crystal; space group; case; expt.; functional; remark; result
SiP; No. 166; -; -; r²SCAN+rVV10; -; bulk modulus B 43 GPa
Cr₅P₃; No. 193; -; -; r²SCAN; -; net magnetic moment μ 0.00 Bohr magnetons per atom
LaNiPdSn2; P4/nmm; -; -; r²SCAN; -; "CIE L* 74; color coordinate a* 2; b* (CIELAB color) 11; C* (CIELAB color) 11"
Ca2Cu3; Immm; -; -; r²SCAN; -; bulk modulus B 55 GPa
alpha-MoB; -; -; bulk modulus = 311 GPa (powder, angle-dispersive X-ray diffraction in a diamond anvil cell); r²SCAN; -; bulk modulus B 326 GPa
Ag₂BiZnF₈; No. 10; -; -; r²SCAN; -; bulk modulus B 35 GPa
CaAl2Si2-type BaMg₂As₂; -; oxygen substitutional on arsenic; -; r²SCAN+rVV10 with HSE06 band edges; -; spectral width of the emission at room temperature (h⁺ capture, initial q = 0) 0.31 eV
tetragonal Mn2B; I4/mcm; -; formation enthalpy = -91.6 kJ/mol (tetragonal, 298 K); r²SCAN0; -; E_form 0.24 eV per atom
AlAsGeSe; No. 156; -; -; PBEsol+D3(BJ); -; average volume per atom 22.9 Å3/atom
PuNi4; C2/m; -; -; r²SCAN; -; "magnitude of the Pu spin magnetic moment with spin-orbit coupling 4.23 μB; total spin magnetization with SOC 3.44 μB per formula unit"
HgMgZn₂SeTe₃; No. 6; -; -; PBEsol; -; bulk modulus B 45 GPa
Ni₃IrGa₂; No. 10; -; -; r²SCAN; -; "magnitude of the Ir spin magnetic moment with spin-orbit coupling 0.13 μB; total spin magnetization with SOC 0.36 μB per formula unit"
Sc₂Zr₃Fe₂; No. 12; -; -; r²SCAN; -; "lattice vibrational free energy at 50 K 28 meV atom⁻¹; lattice vibrational free energy at 100 K 25 meV atom⁻¹; lattice vibrational free energy at 200 K 6 meV atom⁻¹; lattice vibrational free energy at 298 K -25 meV atom⁻¹; lattice vibrational free energy at 600 K -162 meV atom⁻¹; lattice vibrational free energy at 1000 K -402 meV atom⁻¹"
(110) Sr₂ZnSi₂O₇ surface; No. 113; SiO termination above 2 O, from the bulk band edges; -; r²SCAN; -; surface ionisation energy 6.68 eV
YFe₄Ge₆; No. 121; -; -; r²SCAN; -; average volume per atom 15.4 Å3/atom
LaAuGa; No. 12; -; -; r²SCAN; -; "Ga quadrupolar coupling magnitude 24.6 MHz; highest Ga NQR frequency 12.4 MHz"
C₃₂H₁₆GeI₂N₈; No. 2; -; -; r²SCAN+rVV10; -; "electron effective mass at 12° from the b axis 2.1 m0; electron effective mass m* along a direction tilted 18° from the reciprocal axis a* 6.4 m0; m_e* at 19° from [11̄1] 14 m0"
PdPtGa; No. 62; -; -; r²SCAN; -; "ε_2^inter(0.5 eV) 57; ε_2^inter(0.75 eV) 46; ε_2^inter(1 eV) 31; ε_2^inter(1.25 eV) 27; ε_2^inter(1.5 eV) 33; ε_2^inter(2 eV) 20"
Pd₃Zn₂; No. 123; -; -; r²SCAN; -; "nearest-neighbour bond length d(Pd–Zn) 2.57 Å; shortest Pd–Pd distance 2.79 Å"
KGdGeS4; P21; -; -; r²SCAN+rVV10; -; "K phonon band center 99 cm^-1; Gd phonon band center 101 cm^-1; Ge phonon band center 217 cm^-1; S phonon band center 235 cm^-1"
Ba₄AuSe₃; No. 221; -; -; HSE06; -; magnitude of the largest Au magnetic moment within atomic spheres 0.12 μB
EuPS₃; No. 14; -; -; r²SCAN; -; bulk modulus B 34 GPa
FrAcMnSe₃; No. 63; -; -; r²SCAN; -; mean Mn spin moment together with the spin it induces in its surroundings 4.94 μB
Cu3P11; Cm; -; -; r²SCAN; without LO-TO splitting; ω_max(Γ) 498 cm^-1
NbSe₂(0001)/ZrTe₃(001) interface; -; -; -; r²SCAN+rVV10; -; "work of separation W_sep 0.38 J/m2; minimum distance across the interface d_min 3.70 Å; Φ(NbSe₂) − Φ(ZrTe₃) 0.83 eV"
C₄H₆CuN₆Na₂O₄; No. 13; -; -; r²SCAN+rVV10; -; "average Na Bader charge 0.90 e; average Cu Bader charge 1.13 e; average C Bader charge 0.83 e; average O Bader charge -1.29 e; average N Bader charge -0.23 e; average H Bader charge 0.05 e"
Pb₂P₃O₁₀; No. 8; -; -; r²SCAN; -; "principal component of the electric field gradient at the lead site -8.42 ×10²¹ V/m²; (V_xx − V_yy)/V_zz at the Pb site 0.71"
CuAl; Pnma; -; -; r²SCAN; -; "lattice vibrational free energy at 50 K 39 meV atom⁻¹; lattice vibrational free energy at 100 K 36 meV atom⁻¹; lattice vibrational free energy at 200 K 22 meV atom⁻¹; lattice vibrational free energy at 298 K -3 meV atom⁻¹; lattice vibrational free energy at 600 K -120 meV atom⁻¹; lattice vibrational free energy at 1000 K -334 meV atom⁻¹"
monoclinic Mg₂B₂O₅; -; -; Mg2B2O5 (P-1): static permittivity = 6.6 (polycrystal, 97% dense, dielectric resonator); r²SCAN; -; ε_s 6.7
Ti₁₂NiAl₃; No. 123; -; -; r²SCAN; -; "mean Ti Bader volume 14.3 Å³; mean Ni Bader volume 21.7 Å³; mean Al Bader volume 22.3 Å³"
Al₂CrCl₈; No. 29; -; -; r²SCAN+U+rVV10 shifted to the HSE06 gap; -; "long-wavelength refractive index 1.67; optical permittivity ε_opt 2.77; real part of the complex refractive index at 589 nm 1.68; long-wavelength birefringence 0.027; Δn at 589 nm 0.029; Abbe number 51"
C₄H₄O₆Pb; No. 19; -; volume = 9.85 Å³/atom (295 K, diffraction); r²SCAN+rVV10; -; average volume per atom 9.5 Å3/atom